Laboratory data

| formula | volume of the unit cell, experimental |
|---|---|
| KTh2Se6 (Immm, Z = 2, 298 K, Guinier X-ray powder diffraction) | 516 Å³, or 28.67 Å³ per atom |
| Mo (Im-3m, 2 atoms per cell, diffraction) | 31.14 Å³, or 15.57 Å³ per atom |
| Mg2B2O5 (P21/c, 36 atoms per cell, 293 K, diffraction) | 342.5 Å³, or 9.51 Å³ per atom |
| C7H9N2O2S (P-1, Z = 2, 129 K, diffraction) | 440.9 Å³, or 10.50 Å³ per atom |
| RbClO3 (R3m, hexagonal axes, 15 atoms per cell, diffraction) | 262.7 Å³, or 17.51 Å³ per atom |
| Y(Fe2Ge)2 (P42/mnm, 14 atoms per cell, polycrystal, 293 K, neutron powder diffraction) | 206.9 Å³, or 14.78 Å³ per atom |
| MoSe2 (hexagonal, P63/mmc, Z = 2) | 120 Å³, or 20.00 Å³ per atom |
| Ag5SbS4 (Cmc21, 40 atoms per cell, diffraction) | 832.1 Å³, or 20.80 Å³ per atom |
| Yb5Co4Ge10 (Sc5Co4Si10 type, P4/mbm, 38 atoms per cell, single crystal, 298 K, single-crystal XRD) | 660.8 Å³, or 17.39 Å³ per atom |
| PbF2 (β, fluorite, Fm-3m, 12 atoms per cell, 298 K) | 208.5 Å³, or 17.38 Å³ per atom |
| Al (cubic, Fm-3m, 4 atoms per cell, 300 K) | 66.38 Å³, or 16.60 Å³ per atom |
| LiCdP (F-43m, Z = 4, powder X-ray diffraction) | 225.8 Å³, or 18.81 Å³ per atom |
| Cs2CuF6 (K2PtCl6 type, Fm-3m, 36 atoms per cell) | 699.3 Å³, or 19.42 Å³ per atom |
| Ti3SnC2 (P63/mmc, 12 atoms per cell, polycrystal) | 158.6 Å³, or 13.21 Å³ per atom |
| CeB4 (P4/mbm, Z = 4) | 212.5 Å³, or 10.63 Å³ per atom |
| Li6MgBr8 (Fm-3m, Z = 4, single crystal, single-crystal X-ray diffraction) | 1324 Å³, or 22.06 Å³ per atom |
| WCl6 (P-3m1, 21 atoms per cell) | 550.8 Å³, or 26.23 Å³ per atom |
| MgFe2O4 (magnesioferrite, Fd-3m, Z = 8) | 588.7 Å³, or 10.51 Å³ per atom |
| PuNi5 (CaZn5 type, P6/mmm, 6 atoms per cell) | 81.81 Å³, or 13.64 Å³ per atom |
| C4H15O12N9 (P-1, 80 atoms per cell, 173 K, diffraction) | 709.9 Å³, or 8.87 Å³ per atom |
| Ba6Ni5O15 (R32, hexagonal axes, Z = 3) | 1090 Å³, or 13.97 Å³ per atom |
| Li2CaHfF8 (I-4, 24 atoms per cell, diffraction) | 274.4 Å³, or 11.43 Å³ per atom |
| CaC2 (CaC2-IV, cubic, Pa-3, 12 atoms per cell, high-temperature phase, above 450 C) | 204.2 Å³, or 17.02 Å³ per atom |
| CaCO3 (R-3c, hexagonal axes, 30 atoms per cell, 298 K, diffraction) | 366.9 Å³, or 12.23 Å³ per atom |
| LaRuPO (tetragonal ZrCuSiAs type, P4/nmm, Z = 2, powder X-ray diffraction) | 137.8 Å³, or 17.23 Å³ per atom |
| IrMo (Pmma, 4 atoms per cell, polycrystal, X-ray powder diffraction) | 58.55 Å³, or 14.64 Å³ per atom |
| Ru7B3 (hexagonal Ru7B3, P63mc, Z = 2, ceramic, 300 K, powder XRD) | 227.4 Å³, or 11.37 Å³ per atom |
| PrClO (P4/nmm, 6 atoms per cell) | 111.7 Å³, or 18.61 Å³ per atom |
| SmNiAsO (P4/nmm, 8 atoms per cell, 295 K, powder X-ray diffraction) | 130 Å³, or 16.25 Å³ per atom |
| MgSiO3 (ilmenite type, R-3, hexagonal axes, 30 atoms per cell) | 262.5 Å³, or 8.75 Å³ per atom |
| LaAlO3 (cubic, Pm-3m, 5 atoms per cell, cubic cell) | 54.53 Å³, or 10.91 Å³ per atom |
| Rb3TaO8 (K3CrO8 type, I-42m, 24 atoms per cell) | 402.2 Å³, or 16.76 Å³ per atom |